Simulation summary

Ga$_{2}$RhCa$_{2}$ (space group No. 12) | r2SCAN | C11 71.4 GPa | C12 49.4 GPa | C13 26.8 GPa | C22 90.7 GPa | C23 46.1 GPa | C33 118 GPa
NiZrScSi$_{2}$ (space group No. 12) | r2SCAN | C44 86.8 GPa | C55 93.6 GPa | C66 91.2 GPa | C15 2.7 GPa | C25 6.3 GPa | C35 10.7 GPa
FeMn$_{3}$Se$_{6}$ (space group No. 146) | r2SCAN | average net Bader charge per Mn atom 1.18 e | average net Bader charge per Fe atom 1.11 e | average net Bader charge per Se atom -0.77 e
tetragonal strontium stannate (space group No. 140), -3% biaxial strain in the (001) plane | rigid-ion Morse (force field) | average volume per atom 12.9 Å³/atom [lab value: unstrained SrSnO3 (Pnma): volume 13.07 Å³/atom (diffraction)]